When AgBa₂SbO₆ (I4/m, No. 87) is calculated with r²SCAN, the electron effective mass is 2.80 m₀.
When Y₆GeS₄ (Cmcm, No. 63) is calculated with r²SCAN, the electric field gradient (EFG) Vzz at germanium nuclei is -9.25 ×10²¹ V/m², the EFG asymmetry parameter η at the Ge site is 0.85, the Ge quadrupolar coupling magnitude is 43.9 MHz and the position of the highest-frequency peak in the germanium NQR spectrum is 6.86 MHz.
When Lu₂CaK₇B₁₅O₃₀ (R32, No. 155) is calculated with r²SCAN, the bulk modulus divided by modulus of rigidity is 2.17, the longitudinal sound velocity vL is 5.08 km s⁻¹, the transverse speed of sound is 2.71 km s⁻¹, the average speed of sound is 3.03 km s⁻¹, the Debye temperature θD is 379 K and the κph,min is 1.0 W m⁻¹ K⁻¹.
We ran r²SCAN on stannite CdCu₂GeSe₄ and found that its shear modulus is 25 GPa and its tensile modulus is 66 GPa.
When Ti₄Fe₃CaO₁₂ (Im3̄, No. 204) is calculated with r2SCAN+U (remark: the magnetic order is undecided), the largest site-resolved magnetic moment is 3.42 Bohr magnetons, the magnetisation μ0M is 0.67 T and the energy of the lowest non-ferromagnetic order relative to the ferromagnetic state is 0.0 meV per magnetic atom. In the lab, it shows an ordered moment of 3.78 μB (for Fe, 1.5 K, neutron powder diffraction).
We ran r²SCAN on Zn substituting for Al (4-fold site) in PdAl4Si (R-3m) (1 in 16) (remark: doubtful) and found that its electronic density of states near the Fermi level (within about 0.4 eV) is 0.315 states/eV per atom.
We ran MS-PBEl on Al₂Cd₃Sr (P6/mmm, No. 191) and found that its cell volume per atom is 23.8 A^3/atom.
When V₂FeAg₃O₈ (C2/c, No. 15) is calculated with r2SCAN+U, the bulk modulus is 94 GPa.
We ran r²SCAN on SrO₃ (Aea2, No. 41) and found that its bulk modulus divided by modulus of rigidity is 3.32, its longitudinal sound velocity vL is 4.82 km s⁻¹, its transverse speed of sound is 2.23 km s⁻¹, its average speed of sound is 2.52 km s⁻¹, its Debye temperature θD is 309 K and its κph,min is 0.88 W m⁻¹ K⁻¹.
When Y2HfO5 (P21/c) is calculated with r²SCAN, the effective mass of holes in the b direction is 3.5 m₀, the mh at 10° to the (001) plane normal is 4.3 m₀ and the m* of holes at 10° from the a-axis is 5.8 m₀.
When conduction-band electrons in Cu₂SmLiP₂ (P3̄m1, No. 164) is calculated with HSE, the maximum power factor divided by relaxation time at 300 K is 2.2 ×10¹⁰ W/(m K² s), the maximum power factor divided by relaxation time at 600 K is 7.8 ×10¹⁰ W/(m K² s) and the maximum power factor divided by relaxation time at 900 K is 16 ×10¹⁰ W/(m K² s).
When LiCaPtSb (F-43m) is calculated with r2SCAN+rVV10, the formation energy is -0.84 eV atom⁻¹.